First-principles data

| crystal | symmetry | case | method | remark | result | lab value |
|---|---|---|---|---|---|---|
| LuMg3Rh4 | R-3m, no. 166 | - | r²SCAN | - | electric field gradient V_zz at Lu 0.18 ×10²¹ V/m²; η_Q(Lu) 0.00; Lu quadrupolar coupling constant C_Q (absolute value) 14.9 MHz; Lu NQR frequency ν_NQR (highest line) 3.20 MHz | - |
| InAsS4 | I-4, no. 82 | v(As) center, in the growth that favours it most | r2SCAN+rVV10 with HSE06 band edges | further charges may be stable | formation energy at the VBM for charge state +2 0.13 eV; formation energy at the VBM for charge state +1 0.06 eV; formation energy at the VBM for charge state 0 1.74 eV; formation energy at the VBM for charge state -1 3.15 eV; formation energy at the VBM for charge state -2 5.85 eV; formation energy at the VBM for charge state -3 8.07 eV | - |
| pyrite-type MgSe2 | - | I(Se) center | r2SCAN with HSE06 band edges | - | free-to-bound emission linewidth at 300 K (hole capture in charge state -1) 0.40 eV | - |
| Y3TaO7(100) (C222_1)/CuGaS2(110) (I-42d) junction | - | - | r2SCAN+rVV10 | - | work of interfacial separation 0.881 J m-2; shortest interfacial contact distance 1.84 Å; interface dipole potential step ΔV -2.05 eV | - |
| SmCuP2 | I4/mmm | - | HSE | - | undoped electrical conductivity over relaxation time at 300 K 600 ×10¹⁸ per Ω m s; undoped electrical conductivity over relaxation time at 600 K 590 ×10¹⁸ per Ω m s; undoped electrical conductivity over relaxation time at 900 K 570 ×10¹⁸ per Ω m s | - |
| crystalline Ti3Mo on amorphous HfO2 with 4.5 O/nm² between them | - | - | r²SCAN | a learned potential made the glass | electrode work function (WF) after interface cleavage 4.253 eV; rigid work of separation 3.219 J m-2 | - |
| Ag2SnGeS4 | Pmn21 | at 300 K | r²SCAN | - | phonon frequency below which 50% of the heat is carried 22 cm⁻¹; phonon frequency below which 90% of the heat is carried 73 cm⁻¹ | - |
| AgGaTe3 | C2/c, no. 15 | - | r2SCAN+rVV10 shifted to the HSE06 gap | - | calculated absorption onset energy minus bandgap 0.09 eV; absorption threshold for vertical transitions at α = 10 μm⁻¹ 0.77 eV; linear absorption coefficient (direct transitions, 589 nm) 43 per μm; ideal solar cell efficiency for a 0.5 μm thick absorber with direct absorption only 9.1 % | - |
| cubic spinel zinc thioaluminate | - | v(S) center | r2SCAN with HSE06 band edges | further charges may be stable | ε(2+/0) − E_v 2.16 eV; E_c − ε(2+/0) 1.27 eV | - |
| Lu2S3 | Pnma | +2% uniaxial strain along [001] | HSEsol | - | calculated band gap 1.5 eV | unstrained Lu2S3 (R-3c): band gap 3.2 eV |
| monolayer PdSe2 on NbS2 | - | - | r2SCAN+rVV10 with HSE06 band edges | this method failed a lab check: a barrier's change between two contacts, against spectra | E_c − E_F at the interface 1.78 eV; E_F − E_v at the interface 0.462 eV | - |
| Rb3Bi4O12 | Im-3m, no. 229 | - | r²SCAN | the magnetic order is undecided | magnetic moment 0.1 μ_B/atom | - |